Computed values

1. In₃CuSb₂Te₂ in #115: HSE06 hybrid DFT formation energy per atom -0.3 eV per atom
2. Pt₂PoO₄ in #88: HSE06 hybrid DFT computed direct band gap 0.85 eV, computed electronic band gap Eg with SOC included 0.14 eV, computed lowest direct energy gap with spin–orbit effects 0.24 eV
3. Li2HfI6 in R-3: RS-DDH computed energy band gap 3.7 eV
4. Rh₂PrB₂C in #139: r2SCAN meta-GGA EFG Vzz (Rh) 12.5 ×10²¹ V/m², asymmetry parameter of the electric field gradient at Rh 0.00, EFG Vzz (B) -1.49 ×10²¹ V/m², asymmetry parameter of the electric field gradient at B 0.00, B NQCC (absolute value) 1.46 MHz, highest NQR transition frequency for B 0.731 MHz
5. C₆H₁₆Cu₂N₂O₁₂ in #2, at 1 GPa: HSE06+D3(BJ) atomic volume 9 Å^3/atom [experimental value: C6H16Cu2N2O12 (P-1) at ambient pressure: volume = 9.22 Å³/atom (293 K, diffraction)]
6. MnMg₂LiO₄ in #119: HSE06 hybrid DFT computed energy band gap 0.0 eV
7. In₅NiLa in #123: r2SCAN meta-GGA (remark: metallic, and in good metals electrons carry most of the heat) K/μ 2.13, longitudinal sound velocity 3.73 km s⁻¹, transverse sound velocity 2.00 km s⁻¹, average speed of sound 2.23 km s⁻¹, Debye temperature TD 232 K, κph,min 0.52 W/m·K
8. TbNaO₂ in #74: SevenNet-0 (machine-learned potential) formation energy per atom -2.7 eV per atom
9. a-Ga₄₀O₆₀, substitutional Au impurity at the Ga site (AuGa): HSE06 hybrid DFT (remark: this method missed its lab check; a learned potential made the glass) site-to-site standard deviation of the vertical transition level (+1 → 0) relative to the valence band maximum 0.35 eV, site-to-site standard deviation of the vertical transition level (-1 → 0) relative to the valence band maximum 0.20 eV, site-to-site standard deviation of the vertical transition level (-2 → -1) relative to the valence band maximum 0.16 eV
10. tetragonal Na₃SbS₄ in #114: r2SCAN meta-GGA total (electronic + ionic) dielectric constant 13
11. Fe₄MnTa₅ in #123: r²SCAN + SOC orbital magnetic moment of manganese with spins along the a axis -0.008 μ_B
12. CaBa₃Ge₂ in #72, conduction-band electrons: r²SCAN + SOC (remark: The undoped crystal's own electrons and holes change the coefficient by 10 μV/K or more up to 10¹⁸ per cm³ at 300 K, up to 10¹⁹ at 600 K and up to 10²⁰ at 900 K, and the second set's often at heavier doping and lower temperature too. Those values hang on the gap, and on giving electrons and holes the same relaxation time. r2SCAN usually makes a gap too narrow. HSE06 gives these bands a gap of 0.33 eV) max. power factor/τ (Seebeck magnitude ≥ 100 μV/K, T = 300 K) 2.3 ×10¹⁰ W/(m K² s), max. power factor/τ (Seebeck magnitude ≥ 100 μV/K, T = 600 K) 6.2 ×10¹⁰ W/(m K² s), max. power factor/τ (Seebeck magnitude ≥ 100 μV/K, T = 900 K) 16 ×10¹⁰ W/(m K² s)
13. Al₂MgSe₄ in #111: SCAN (remark: doubtful) hole effective mass mh* harmonically averaged over directions 0.891 m_e
14. hexagonal MnRb₂F₆: r²SCAN+U computed direct band gap 4.13 eV
15. HCl in #107, at 1.5 GPa: r²SCAN+rVV10 relative enthalpy ΔH vs. the Pnma polymorph 35.23 meV per atom
16. Ni15Te12O34Cl10 in P-1: r²SCAN+U Weiss temperature -31 K